pyrite-type ZnO2 by hybrid DFT (HSE06) => calculated band gap 4.47 eV; vs experimental value: ZnO2 (Pa-3): band gap = 4.6 eV (nanostructure, optical absorption)
Ga7TcSi7O24(PO4) [P1, no. 1] by DFT (r2SCAN) (remark: the magnetic order is undecided) => magnetic moment 0.11 μB per atom
LaRuAl5 [P4/mmm, no. 123] by DFT (r2SCAN) => colour CIELAB (L*) 74, colour CIELAB (a*) 1, colour CIELAB (b*) -2, colour CIELAB (C*) 3
Ba2Ag2Se3 [C2/m, no. 12] by r2SCAN and r2SCAN+rVV10 => highest polar longitudinal frequency 182 cm-1
ZnNiSi2O6 [C2/c, no. 15] by r2SCAN+U => volume 10.8 Å³ per atom
Y2InAlC [P4/mmm, no. 123] by DFT (r2SCAN) => volume 20.3 Å³ per atom
Tl3ErSc2Te6 [C2/m, no. 12] by r2SCAN+rVV10 (remark: 4f levels left out) => energy above hull 3 meV/atom, density 7.10 g/cm³, formation energy with spin-orbit coupling -1.086 eV/atom
ZrPdAuAl [P6_3mc, no. 186] by DFT (r2SCAN) => absorption of a small sphere in water (400 to 700 nm) 11 μm²/μm³, absorption of a small sphere in water (700 to 1350 nm) 6.9 μm²/μm³
KAg2AsBr6 [R3, no. 146] by r2SCAN+rVV10 => formation energy -0.71 eV per atom
CaPd5Sb3 [Cmcm] by DFT (r2SCAN) => states at the Fermi level per eV per atom of its element (Ca 3d) 0.24, states at the Fermi level per eV per atom of its element (Pd 4d) 0.27, states at the Fermi level per eV per atom of its element (Sb 5s) 0.038, states at the Fermi level per eV per atom of its element (Sb 5p) 0.50
YAlO3 [R-3, no. 148] by HSE06+BSE => binding energy of the lowest direct exciton 0.799 eV, energy of the lowest bright exciton 5.706 eV, refractive index at 589 nm with excitons 2.023; vs experimental value: YAlO3 (Pnma): refractive index = 1.95 (298 K, Ce-activated)
Bi2ZnSe4 [C2/m, no. 12] by r2SCAN+rVV10 => shear modulus 15.1 GPa, Young's modulus 39.9 GPa, Poisson ratio 0.32, density 7.26 g/cm³, hydrostatic bulk modulus 36.3 GPa, universal anisotropy index 2.0